Within r2SCAN meta-GGA, rhombohedral KRaYB2O6 (R3m, no. 160) is found to have a mean Bader charge (K) of 0.85 e, a mean Bader charge (Ra) of 1.66 e, a mean Bader charge (Y) of 2.28 e, a mean Bader charge (B) of 2.40 e and a mean Bader charge (O) of -1.60 e. tetragonal AlNaSi (P4/nmm, no. 129) (+2% isotropic strain within the (001) plane) was studied in GGA-PBEsol, where its strain normal to the (001) plane equals -1.186 %. Within r2SCAN meta-GGA, tetragonal Cu2NbHfSi4 (P4mm, no. 99) is found to have a states at the Fermi level of 0.17 per eV per atom. rhombohedral Sn2Se3 (R-3m, no. 166) was studied in vdW-DF-cx, where its density equals 6.20 g/cm³, its energy above competing phases equals 3 meV/atom and its states at Fermi level equals 0.38 per eV per atom. Within r2SCAN+rVV10, Ag substituting for Ru in orthorhombic Co5RuTa2 (Cmmm, no. 65) (substituted fraction x = 1/4) is found to have a substitution energy of 1.48 eV. Within r2SCAN meta-GGA, hexagonal Sn6Nb6Tb (P6/mmm, no. 191) is found to have a plasma frequency of 2.21 eV, a rms Fermi velocity of 4.71 ×10⁵ m/s, a resistivity times mean free path of 50.6 ×10⁻¹⁶ Ω m², a lowest plasma frequency of 1.92 eV, a highest plasma frequency of 2.33 eV and a resistivity times mean free path along best axis of 45.6 ×10⁻¹⁶ Ω m². Electrons in the conduction band of triclinic Ca2Se3O8 (P-1, no. 2) was studied in HSE06+SOC, where its Seebeck coefficient at 600 K (doping 1e+18 per cm³) equals -713 μV/K, its Seebeck coefficient at 600 K (doping 1e+19 per cm³) equals -514 μV/K, its Seebeck coefficient at 600 K (doping 1e+20 per cm³) equals -316 μV/K and its Seebeck coefficient at 600 K (doping 1e+21 per cm³) equals -116 μV/K. Holes in BaB2Se6 (Cmce) was studied in HSE06+SOC, where its Seebeck coefficient at 900 K (doping 1e+18 per cm³) equals 656 μV/K, its Seebeck coefficient at 900 K (doping 1e+19 per cm³) equals 459 μV/K, its Seebeck coefficient at 900 K (doping 1e+20 per cm³) equals 269 μV/K and its Seebeck coefficient at 900 K (doping 1e+21 per cm³) equals 114 μV/K. Within CHGNet 0.3.0+D3(BJ) (machine-learned potential), rhombohedral WRb3O3F3 (R3, no. 146) is found to have a shear modulus (Hill average) of 10.98 GPa, a Young's modulus (Hill average) of 29.56 GPa, an elastic constant C11 of 51.15 GPa, an elastic constant C12 of 29.61 GPa, an elastic constant C13 of 24.12 GPa and an elastic constant C33 of 36.88 GPa. Within HSE06 hybrid DFT, hexagonal Al2SrO4 (P6322, no. 182) is found to have a theoretical band gap of 5.15 eV. In the lab, Al2SrO4 (P21) shows a band gap of 6.5 eV. Within r2SCAN meta-GGA, tetragonal Ra3Tl2O6 (I4/mmm, no. 139) is found to have a states at the Fermi level per eV per atom of its element (Tl 6s) of 0.022, a states at the Fermi level per eV per atom of its element (Tl 6p) of 0.009, a states at the Fermi level per eV per atom of its element (Ra 6d) of 0.003 and a states at the Fermi level per eV per atom of its element (O 2p) of 0.11. monoclinic Tl3Fr2Sb (C2/c, no. 15) was studied in r2SCAN meta-GGA, where its electrons per atom (filled shells, Tl 6s) equals 1.7, its band centre from the Fermi level (filled shells, Tl 6s) equals -5.70 eV, its electrons per atom (filled shells, Tl 6p) equals 1.7, its electrons per atom (filled shells, Sb 5s) equals 1.7, its band centre from the Fermi level (filled shells, Sb 5s) equals -8.28 eV and its electrons per atom (filled shells, Sb 5p) equals 3.6. Within MACE-MPA-0 (machine-learned potential), orthorhombic SnSi7C2Ge6 (Imm2, no. 44) is found to have a formation energy of 0.27 eV/atom. Within r2SCAN meta-GGA, hexagonal In3Pt2Ca3 (P-62m, no. 189) is found to have a permittivity at 633 nm (ε1) of -9.6 and a permittivity at 633 nm (ε2) of 11. orthorhombic NiBaSi (Pnma, no. 62) was studied in r2SCAN meta-GGA, where its resistivity times mean free path along worst axis equals 57.7 ×10⁻¹⁶ Ω m². orthorhombic Nb5B6 (Cmmm, no. 65) was studied in r2SCAN meta-GGA, where its electron phonon coupling lambda equals 0.33, its three lowest branches share of lambda equals 15 %, its superconducting temperature equals 0.11 K, its superconducting temperature anisotropic equals 0.14 K, its superconducting temperature by McMillan's formula equals 0.12 K and its superconducting temperature by Allen and Dynes formula equals 0.12 K.